First-principles data

NiPt2Ge4 (space group No. 166) was studied in DFT-r2SCAN, where its shear modulus equals 41.0 GPa, its Young's modulus (Y) equals 112 GPa, its transverse contraction ratio equals 0.37, its volumetric mass density equals 10.6 g/cm³, its K equals 140 GPa and its universal anisotropy index A^U equals 0.78.
Sc2SiSe (space group No. 123) was studied in DFT-r2SCAN, where its shear modulus equals 50.4 GPa, its Young's modulus (Y) equals 126 GPa, its transverse contraction ratio equals 0.25, its volumetric mass density equals 4.01 g/cm³, its K equals 85.5 GPa and its universal anisotropy index A^U equals 1.1.
NiPd6Hg5 (space group No. 129) was studied in DFT-r2SCAN, where its shear modulus equals 38 GPa and its Young's modulus (Y) equals 105 GPa.
Within DFT-r2SCAN, SrIr2O6 (space group No. 162) is found to have a shear modulus of 41.0 GPa, a Young's modulus (Y) of 109 GPa, a transverse contraction ratio of 0.33, a volumetric mass density of 7.46 g/cm³, a K of 94.0 GPa and a universal anisotropy index A^U of 0.87.
Within DFT-r2SCAN, La4RuAu (space group No. 15) is found to have a shear modulus of 15.0 GPa, a Young's modulus (Y) of 40.1 GPa, a transverse contraction ratio of 0.33, a volumetric mass density of 7.90 g/cm³, a K of 39.1 GPa and a universal anisotropy index A^U of 0.48.
orthorhombic SiAs2 (space group Pbam) was studied in DFT-r2SCAN, where its shear modulus equals 13 GPa and its Young's modulus (Y) equals 32 GPa.
Within DFT-r2SCAN, AuTi5N4 (space group No. 166) is found to have a shear modulus of 126 GPa, a Young's modulus (Y) of 321 GPa, a transverse contraction ratio of 0.28, a volumetric mass density of 7.41 g/cm³, a K of 239 GPa and a universal anisotropy index A^U of 0.28.
Within r2SCAN+rVV10, Cd(OH)Cl (space group P63mc) is found to have a shear modulus of 18.6 GPa, a Young's modulus (Y) of 49.8 GPa, a transverse contraction ratio of 0.34, a volumetric mass density of 4.65 g/cm³, a K of 46.9 GPa and a universal anisotropy index A^U of 0.55.
Within DFT-r2SCAN, Ti3TeO8 (space group No. 1) is found to have a shear modulus of 13.8 GPa, a Young's modulus (Y) of 26.9 GPa, a transverse contraction ratio of -0.03, a volumetric mass density of 3.04 g/cm³, a K of 7.5 GPa and a universal anisotropy index A^U of 1.8.
RbCuSe (space group No. 187) was studied in r2SCAN+rVV10, where its shear modulus equals 25 GPa and its Young's modulus (Y) equals 63 GPa.
LaY3Ag2 (space group No. 123) was studied in DFT-r2SCAN, where its shear modulus equals 23.6 GPa, its Young's modulus (Y) equals 60.7 GPa, its transverse contraction ratio equals 0.29, its volumetric mass density equals 6.20 g/cm³, its K equals 47.3 GPa and its universal anisotropy index A^U equals 0.28.
La3GaSe2 (space group No. 71) was studied in r2SCAN+rVV10, where its shear modulus equals 35 GPa and its Young's modulus (Y) equals 90 GPa.
SrMgPdSn2 (space group No. 129) was studied in DFT-r2SCAN, where its shear modulus equals 27.6 GPa, its Young's modulus (Y) equals 71.6 GPa, its transverse contraction ratio equals 0.30, its volumetric mass density equals 5.96 g/cm³, its K equals 58.3 GPa and its universal anisotropy index A^U equals 0.29.
MgAl2 (space group No. 141) was studied in DFT-r2SCAN, where its shear modulus equals 32.7 GPa, its Young's modulus (Y) equals 84.6 GPa, its transverse contraction ratio equals 0.29, its volumetric mass density equals 2.43 g/cm³, its K equals 67.6 GPa and its universal anisotropy index A^U equals 0.21.
Co3GaC (space group No. 221) was studied in DFT-r2SCAN, where its shear modulus equals 110 GPa, its Young's modulus (Y) equals 282 GPa, its transverse contraction ratio equals 0.29, its volumetric mass density equals 8.29 g/cm³, its K equals 220 GPa and its universal anisotropy index A^U equals 0.34.
Within DFT-r2SCAN, MoSi (space group P4/nmm) is found to have a shear modulus of 158 GPa and a Young's modulus (Y) of 388 GPa.
Y3Pd2Al (space group P4/mmm) was studied in DFT-r2SCAN, where its shear modulus equals 32.7 GPa, its Young's modulus (Y) equals 86.6 GPa, its transverse contraction ratio equals 0.32, its volumetric mass density equals 6.31 g/cm³, its K equals 82.1 GPa and its universal anisotropy index A^U equals 0.39.
Within DFT-r2SCAN, Sr3CaIr2O9 (space group P21/c) is found to have a shear modulus of 63.4 GPa, a Young's modulus (Y) of 166 GPa, a transverse contraction ratio of 0.31, a volumetric mass density of 6.98 g/cm³, a K of 146 GPa and a universal anisotropy index A^U of 0.35.
SrCaSe2 (space group No. 166) was studied in r2SCAN+rVV10, where its shear modulus equals 33.5 GPa, its Young's modulus (Y) equals 82.2 GPa, its transverse contraction ratio equals 0.23, its volumetric mass density equals 4.23 g/cm³, its K equals 50.0 GPa and its universal anisotropy index A^U equals 0.51.
Within DFT-r2SCAN, HfZr5Ru6 (space group No. 71) is found to have a shear modulus of 91.5 GPa, a Young's modulus (Y) of 237 GPa, a transverse contraction ratio of 0.30, a volumetric mass density of 9.96 g/cm³, a K of 194 GPa and a universal anisotropy index A^U of 0.44.
Within r2SCAN+rVV10, C6H6BrCdNO3 (space group P-1) is found to have a shear modulus of 6.1 GPa, a Young's modulus (Y) of 16.5 GPa, a transverse contraction ratio of 0.35, a volumetric mass density of 2.60 g/cm³, a K of 15.0 GPa and a universal anisotropy index A^U of 7.2.
Within r2SCAN+rVV10, CaLaSbTe (space group No. 160) is found to have a shear modulus of 28.1 GPa, a Young's modulus (Y) of 70.0 GPa, a transverse contraction ratio of 0.25, a volumetric mass density of 5.26 g/cm³, a K of 46.1 GPa and a universal anisotropy index A^U of 0.75.
La4IrPt2 (space group No. 12) was studied in DFT-r2SCAN, where its shear modulus equals 15.1 GPa, its Young's modulus (Y) equals 40.5 GPa, its transverse contraction ratio equals 0.34 and its volumetric mass density equals 9.02 g/cm³.
Measurements on CaZnSi2O6 (C2/c) find a bulk modulus of 109.6 GPa (single crystal, high-pressure single-crystal X-ray diffraction). CaZnSi2O6 (space group No. 15) was studied in DFT-r2SCAN, where its shear modulus equals 51.6 GPa, its Young's modulus (Y) equals 130 GPa, its transverse contraction ratio equals 0.26, its volumetric mass density equals 3.44 g/cm³, its K equals 81.0 GPa and its universal anisotropy index A^U equals 1.4.
Cu6As4S9 (space group P21) was studied in r2SCAN+rVV10, where its shear modulus equals 29 GPa and its Young's modulus (Y) equals 76 GPa.
Within r2SCAN+rVV10, AgGa3As2Se2 (space group P-4m2) is found to have a shear modulus of 27 GPa and a Young's modulus (Y) of 72 GPa.